DFT results

NH4MnAs3S6 in R3, #146
functional: HSE06 hybrid DFT
calculated smallest direct gap: 2.93 eV
measured: band gap = 2.08 eV (optical absorption edge)

Na2Ti6O13 in C2/m, #12, on the r2SCAN structure
functional: an optimally tuned hybrid
calculated smallest direct gap: 5.12 eV
measured: band gap = 3.5 eV (powder)

BaMo2F8 in Immm, #71
functional: HSE06 hybrid DFT
calculated smallest direct gap: 4.23 eV

MgGa2S4 in P-42m, #111
functional: HSE06 hybrid DFT
calculated smallest direct gap: 3.27 eV
calculated electronic band gap E_g with SOC included: 3.24 eV

KAs4O6At in P6/mmm
functional: r2SCAN+rVV10
calculated smallest direct gap: 3.22 eV
calculated electronic band gap E_g with SOC included: 2.49 eV
calculated SOC-corrected minimum direct gap: 2.97 eV

GaAsSe in Pnma, #62
functional: HSE06 hybrid DFT
calculated smallest direct gap: 1.90 eV

AlSb2S4Br in C2/m, #12
functional: HSE06 hybrid DFT
calculated smallest direct gap: 2.05 eV
calculated electronic band gap E_g with SOC included: 1.90 eV
calculated SOC-corrected minimum direct gap: 2.00 eV

Na2Ti3O7 in P21/m, #11
functional: HSE06 hybrid DFT
calculated smallest direct gap: 4.85 eV
calculated electronic band gap E_g with SOC included: 4.81 eV
measured: optical gap = 3.7 eV (pristine, undoped, UV-vis diffuse reflectance)

Tl2CdSiTe4 in I-42m, #121
functional: HSE06 hybrid DFT
calculated smallest direct gap: 1.06 eV

Be2Al3BS8 in C2
functional: HSE06 hybrid DFT
calculated smallest direct gap: 3.52 eV

HfSnS3 in Pnma, #62
functional: HSE06 hybrid DFT
calculated smallest direct gap: 1.67 eV
calculated electronic band gap E_g with SOC included: 1.67 eV

LiCdRuF6 in P-31c, #163
functional: r2SCAN meta-GGA
calculated smallest direct gap: 0.88 eV

DyUSe4 in C2/m, #12
functional: HSE06 hybrid DFT
remark: 4f levels left out
calculated smallest direct gap: 1.74 eV

SrTcTeO6 in P312
functional: HSE06 hybrid DFT
calculated smallest direct gap: 3.10 eV

Mg2Ti3O8 in P63mc, #186
functional: r2SCANh
calculated smallest direct gap: 4.22 eV
ρ: 3.78 g cm⁻³
signed distance to the hull of all other phases (positive above): 50 meV per atom

LaNiSb in F-43m, #216
functional: HSE06 hybrid DFT
calculated smallest direct gap: 1.45 eV

LaAc5P6 in C2/m, #12
functional: HSE06 hybrid DFT
calculated smallest direct gap: 0.67 eV
calculated electronic band gap E_g with SOC included: 0.39 eV
calculated SOC-corrected minimum direct gap: 0.44 eV

CaSb2S4 in C2, #5
functional: HSE06 hybrid DFT
calculated smallest direct gap: 2.14 eV
calculated electronic band gap E_g with SOC included: 2.11 eV
calculated SOC-corrected minimum direct gap: 2.11 eV

K2B2OS4 in Pbcn, #60
functional: HSE06 hybrid DFT
calculated smallest direct gap: 3.95 eV
ρ: 1.68 g cm⁻³
signed distance to the hull of all other phases (positive above): 39 meV per atom

AgMgInSe3 in Cm
functional: r2SCAN+rVV10
calculated smallest direct gap: 0.68 eV

Li2LaTbO2Se2 in P4mm, #99
functional: r2SCAN meta-GGA
remark: 4f levels left out
calculated smallest direct gap: 3.14 eV

Pt2SnO6 in P2/m
functional: HSE06 hybrid DFT
calculated smallest direct gap: 3.35 eV
ρ: 6.50 g cm⁻³
signed distance to the hull of all other phases (positive above): 48 meV per atom

Cu3(TeO3)2Br2 in C2/m, #12
functional: r2SCAN+rVV10
calculated smallest direct gap: 1.04 eV
calculated electronic band gap E_g with SOC included: 0.99 eV

In2TeS2 in I41md, #109
functional: HSE06 hybrid DFT
calculated smallest direct gap: 2.51 eV
calculated electronic band gap E_g with SOC included: 2.38 eV
calculated SOC-corrected minimum direct gap: 2.38 eV